First-principles data

When La3B2 (P4/mbm) is calculated with r2SCAN meta-GGA, the formation enthalpy is -0.05 eV/atom.
When Mg11Rh2 (I-43m) is calculated with r2SCAN meta-GGA, the wavelength of the dip in R(λ) is 610 nm and the reflectance at the local minimum of the reflection spectrum is 63 %.
When FeB-type hafnium monosilicide (Pnma) (at 5 GPa) is calculated with DFT (PBEsol), the lowest zone-center optical phonon frequency (negative if imaginary) is 117.8 cm^-1.
When a neutral Se interstitial in CaCu2Sb2O4Se2 (I4/mmm) (44-atom cell) is calculated with HSE06+D3(BJ), the near-Fermi-level density of states (DOS, window half-width ≈ 0.4 eV) is 0.207 states/eV per atom.
We ran r2SCAN meta-GGA on MgCoRhSn (F-43m) and found that its Sn 5p PDOS per atom integrated over occupied states is 3.2 and its EF-referenced center of mass of the occupied Sn 5p partial DOS is -3.90 eV.
We ran r2SCAN meta-GGA on Pd5SbAs (P4/mmm) and found that its principal component of the electric field gradient at the antimony site is 2.15 ×10²¹ V/m², its electric field gradient asymmetry η at the antimony nucleus is 0.00, its magnitude of the Sb quadrupole coupling constant is 28.2 MHz, its highest nuclear quadrupole resonance frequency of antimony is 8.45 MHz, its principal component of the electric field gradient at the arsenic site is 2.21 ×10²¹ V/m² and its electric field gradient asymmetry η at the arsenic nucleus is 0.00.
When Sr2Pb2HoCu3O8 (P21/c) is calculated with r2SCAN meta-GGA, the Néel temperature TN with the 4f magnetic moments neglected is 235 K, the TMF (4f moments excluded) is 397 K, the Curie-Weiss temperature ΘCW (4f moments not included) is -329 K, the energy width of the spin-wave spectrum is 454 meV, the maximum magnon velocity is 140 km/s and the magnon velocity (minimum) is 3.6 km/s.
We ran r2SCAN meta-GGA on Ti2FeRu (Fm-3m) and found that its computed energy gap is 0.00 eV.
We ran r2SCAN+rVV10 on BaAg2AsS4 (I222) and found that its principal component of the electric field gradient at the silver site is -13.4 ×10²¹ V/m², its electric field gradient asymmetry η at the silver nucleus is 0.60, its principal component of the electric field gradient at the barium site is -3.49 ×10²¹ V/m², its electric field gradient asymmetry η at the barium nucleus is 0.55, its magnitude of the Ba quadrupole coupling constant is 19.9 MHz and its highest nuclear quadrupole resonance frequency of barium is 10.4 MHz.
When Ti2WIn (P4/mmm) is calculated with HSE06 hybrid DFT, the formation enthalpy is -0.21 eV/atom.
We ran r2SCAN+U on Ra2Fe2O5 (P4/mmm) and found that its hole effective mass in the ab plane is 1.2 m_e.
We ran Boltzmann equation in r2SCAN on Mg2CdZnSe4 (I-42m) and found that its ratio of coherence conductivity κc to total lattice thermal conductivity κL at 300 K (BTE with the r2SCAN functional) is 1.20 %, its κL anisotropy (max/min) at 300 K from the r²SCAN phonon BTE is 1.23, its minimum over directions of the lattice thermal conductivity κl at 300 K from r2SCAN Boltzmann transport is 6.60 W/(m K), its mean relative spectral width of the phonon modes at 300 K from Boltzmann transport theory at the r²SCAN level is 0.87 % and its mean phonon thermal conductivity at 300 K calculated with the r2SCAN functional is 7.6 W/(m K).
We ran r2SCAN meta-GGA on V2Rh3Ge (Cmmm) and found that its worst-axis ρ0λ is 38.8 ×10⁻¹⁶ Ω m² and its spin polarization of the current is -14 %.
When Li4BaSrCaSi2N6 (P1) is calculated with PBEsol ΔSCF, scaled to measurement, the estimated E_abs (Ce³⁺, lowest 4f→5d) is 1.78 eV.
We ran r2SCAN meta-GGA on SrPd3Ga2 (P6/mmm) and found that its reflectance at 450 nm is 52 %, its reflectance at 550 nm is 66 %, its reflectance at 633 nm is 65 % and its reflectance at 650 nm is 65 %.
We ran r2SCAN meta-GGA on TaNbVRh (P4mm) and found that its abs(m_spin) on V (SOC) is 0.43 Bohr magnetons and its total spin magnetic moment with spin-orbit coupling is 0.32 μB per formula unit.